{"compound": "Ca2In2S5", "space_group": "P-3m1, trigonal", "method": "r2SCAN with spin–orbit coupling", "remark": "The undoped crystal's own electrons and holes change the coefficient by 10 μV/K or more up to 10¹⁸ per cm³ at 900 K, and the second set's often at heavier doping and lower temperature too. Those values hang on the gap, and on giving electrons and holes the same relaxation time. r2SCAN usually makes a gap too narrow. HSE06 gives these bands a gap of 1.64 eV", "undoped Seebeck coefficient (a, 600 K) [μV/K]": -620, "undoped Seebeck coefficient (a, 900 K) [μV/K]": -420, "undoped Seebeck coefficient (c, 600 K) [μV/K]": -981, "undoped Seebeck coefficient (c, 900 K) [μV/K]": -650}
{"compound": "SrRhTeO6", "space_group": "P312, trigonal", "method": "DFT-r2SCAN", "nearest neighbours (Te–O) [Å]": 1.94, "nearest neighbours (Rh–O) [Å]": 1.99, "nearest neighbours (Sr–O) [Å]": 2.53}
{"compound": "Mn2Pt3Ni3", "space_group": "P1, triclinic", "method": "PET-OMat-S (machine-learned potential)", "remark": "doubtful", "volume [Å³ per atom]": 13}
{"compound": "Li3Pt4Ge", "space_group": "Im-3m, cubic", "system": "spin-orbit: if heavy", "method": "the bands' velocities (r2SCAN, with PBEsol's spin-orbit correction)", "plasma energy in r2SCAN, with any correction for spin-orbit coupling [eV]": 4.96}
{"compound": "FeIr6Ga", "space_group": "P4/mmm, tetragonal", "method": "DFT-r2SCAN", "states at the Fermi level per eV per atom of its element (Fe 3d)": 0.46, "states at the Fermi level per eV per atom of its element (Ir 5d)": 0.97, "states at the Fermi level per eV per atom of its element (Ga 4s)": 0.098, "states at the Fermi level per eV per atom of its element (Ga 4p)": 0.12}
{"compound": "Cu4ZnGe", "space_group": "Cmcm, orthorhombic", "method": "DFT-r2SCAN", "plasma frequency [eV]": 6.73, "rms Fermi velocity [×10⁵ m/s]": 8.43, "resistivity times mean free path [×10⁻¹⁶ Ω m²]": 9.79, "lowest plasma frequency [eV]": 5.49, "highest plasma frequency [eV]": 7.48, "resistivity times mean free path along best axis [×10⁻¹⁶ Ω m²]": 8.23}
{"compound": "TaNi7", "space_group": "Fm-3m, cubic", "system": "[110] axis strained uniaxially by +3%", "method": "DFT-PBEsol", "density of states within about 0.2 eV of the Fermi level [states/eV per atom]": 1.271, "spin polarisation near the Fermi level [%]": -24.16, "largest spin moment on one atom [μB]": 0.326, "energy relative to the unstrained cell [meV/atom]": 6.971, "uniaxial stress, positive in tension [GPa]": 6.368}
{"compound": "germanium(IV) oxide", "space_group": "I-42d, tetragonal", "method": "DFT-PBEsol", "volume [Å³ per atom]": 16, "expt.": "GeO2 (P42/mnm): volume 9.22 Å³/atom (diffraction)"}
{"compound": "K7ZrP4", "space_group": "Pmn2_1, orthorhombic", "method": "r2SCAN+rVV10", "formation energy [eV per atom]": -0.6}
{"compound": "sulvanite Cu3NbS4", "space_group": "P-43m", "method": "r2SCAN with spin–orbit coupling", "undoped Seebeck coefficient with scattering by density of states (900 K) [μV/K]": 190}
{"compound": "Pm-3m TmAu(110) on P63mc GaN(11-20)", "method": "r2SCAN+rVV10", "remark": "this method failed a lab check: work of separation", "work of separation [J/m²]": 2.22}
{"compound": "YbTl3", "space_group": "Pm-3m", "method": "DFT-r2SCAN", "absorption of a small sphere in water (400 to 700 nm) [μm²/μm³]": 15, "absorption of a small sphere in water (700 to 1350 nm) [μm²/μm³]": 1.6}
{"compound": "SrAgPuCl6", "space_group": "P-31c, trigonal", "method": "r2SCAN+U", "energy above hull [meV/atom]": 67, "density [g/cm³]": 4.11}
{"compound": "ilmenite NiTiO3", "space_group": "R-3", "method": "PBEsol+U", "remark": "on the crystal relaxed again in that", "static dielectric constant": 20, "expt.": "static permittivity 18 (ceramic)"}
{"compound": "Pnma Sr2Sn(001) on P-3m1 HfSe2(0001)", "method": "r2SCAN+rVV10", "work of separation [J/m²]": 0.87, "shortest distance across [Å]": 2.95, "interface dipole [eV]": -2.41}
{"compound": "Ni2O(PO4)", "space_group": "I4_1/amd, tetragonal", "method": "r2SCAN+U", "nearest neighbours (P–O) [Å]": 1.53, "nearest neighbours (Ni–O) [Å]": 1.99}